{"formula": "trigonal K3HgNp2O9", "sg": "P-3m1, #164", "xc": "DFT-r2SCAN", "mean atomic volume [Å³/atom]": 16}
{"formula": "K2LiAl3F12", "sg": "R-3m", "xc": "DFT-r2SCAN", "mean atomic volume [Å³/atom]": 13}
{"formula": "tetragonal InSnSb", "sg": "I-4m2, #119", "xc": "r2SCAN+rVV10", "mean atomic volume [Å³/atom]": 35}
{"formula": "monoclinic Ti8C2N3", "sg": "C2/m, #12", "case": "-0.75% biaxial strain in the (001) plane", "xc": "DFT-PBEsol", "mean atomic volume [Å³/atom]": 11}
{"formula": "LaRhPdBiAs", "sg": "P4/nmm", "xc": "DFT-r2SCAN", "mean atomic volume [Å³/atom]": 22}
{"formula": "AcMgPb", "sg": "I4/mmm", "xc": "DFT-PBEsol", "mean atomic volume [Å³/atom]": 31}
{"formula": "monoclinic Cu10Al7", "sg": "C2/m, #12", "xc": "DFT-r2SCAN", "mean atomic volume [Å³/atom]": 13}
{"formula": "orthorhombic ScInZnSe3", "sg": "Cmcm, #63", "case": "+2% biaxial strain in the (010) plane", "xc": "r2SCANh", "mean atomic volume [Å³/atom]": 26}
{"formula": "cubic K2NaAgF6", "sg": "Fm-3m, #225", "xc": "DFT-HSE06", "mean atomic volume [Å³/atom]": 16}
{"formula": "tetragonal CaMgZn", "sg": "I4mm, #107", "xc": "PET-OMat-S (machine-learned potential)", "mean atomic volume [Å³/atom]": 25}
{"formula": "V2AlC MAX phase", "sg": "P63/mmc", "case": "+1.5% uniaxial strain along [1-100]", "xc": "DFT-HSE06", "mean atomic volume [Å³/atom]": 12}
{"formula": "orthorhombic VMoB2", "sg": "Pmc2_1, #26", "xc": "DFT-HSE06", "mean atomic volume [Å³/atom]": 10}
{"formula": "trigonal SnGe4Si7", "sg": "P3m1, #156", "xc": "GFN1-xTB (tight binding)", "mean atomic volume [Å³/atom]": 23}
{"formula": "tetragonal Mo3GeSi2", "sg": "P4/mmm, #123", "xc": "PET-MAD-S 1.6 (machine-learned potential)", "mean atomic volume [Å³/atom]": 14}
{"formula": "tetragonal SrCu2O2", "sg": "I4_1/amd, #141", "xc": "CHGNet 0.3.0 (machine-learned potential)", "mean atomic volume [Å³/atom]": 15}
{"formula": "monoclinic LaAg2Sn2", "sg": "C2/m, #12", "xc": "DFT-r2SCAN", "mean atomic volume [Å³/atom]": 25}
{"formula": "tetragonal Ni2Ag3", "sg": "I4/mmm, #139", "xc": "EAM (force field)", "mean atomic volume [Å³/atom]": 15}
{"formula": "rhombohedral FrBrF2", "sg": "R-3m, #166", "xc": "DFT-r2SCAN", "mean atomic volume [Å³/atom]": 33}
{"formula": "orthorhombic ScRhPdCu", "sg": "Pmmm, #47", "xc": "DFT-PBEsol", "mean atomic volume [Å³/atom]": 14}
{"formula": "rhombohedral BaCuZn2", "sg": "R-3m, #166", "xc": "DFT-r2SCAN", "mean atomic volume [Å³/atom]": 23}
{"formula": "monoclinic In4AlGaP2As4", "sg": "Cm, #8", "case": "+0.75% biaxial strain in the (001) plane", "xc": "DFT-HSE06", "mean atomic volume [Å³/atom]": 26}
{"formula": "C20H20Cl4I2N4", "sg": "P-1", "xc": "r2SCAN+rVV10", "mean atomic volume [Å³/atom]": 11}
{"formula": "tetragonal Li5HCl4", "sg": "I4/mmm, #139", "xc": "DFT-r2SCAN", "mean atomic volume [Å³/atom]": 15}
{"formula": "Ta2ReAu3", "sg": "P4/mmm", "xc": "DFT-r2SCAN", "mean atomic volume [Å³/atom]": 17}
{"formula": "orthorhombic Sc4Zr", "sg": "Cmmm, #65", "xc": "DFT-r2SCAN", "mean atomic volume [Å³/atom]": 24}
{"formula": "trigonal GaCmTeO6", "sg": "P-31c, #163", "xc": "DFT-r2SCAN", "mean atomic volume [Å³/atom]": 13}
{"formula": "monoclinic CsTl2AtF2", "sg": "P2_1/m, #11", "xc": "r2SCAN+rVV10", "mean atomic volume [Å³/atom]": 31}
{"formula": "Fr2MnI6", "sg": "Fm-3m", "xc": "r2SCAN+U+rVV10", "mean atomic volume [Å³/atom]": 41}
{"formula": "monoclinic ZnCdP4", "sg": "Pc, #7", "xc": "DFT-PBEsol", "mean atomic volume [Å³/atom]": 21}
{"formula": "orthorhombic Cd2Hg2SSe2Te", "sg": "Amm2, #38", "xc": "DFT-r2SCAN", "mean atomic volume [Å³/atom]": 30}
{"formula": "Cs2NaTbCl6", "sg": "Fm-3m", "xc": "r2SCAN+rVV10", "mean atomic volume [Å³/atom]": 30}
{"formula": "rhombohedral NiTi3S6", "sg": "R3m, #160", "xc": "DFT-PBEsol", "mean atomic volume [Å³/atom]": 17, "experiment": "NiTi3S6 (R-3): volume = 16.95 Å³/atom (diffraction)"}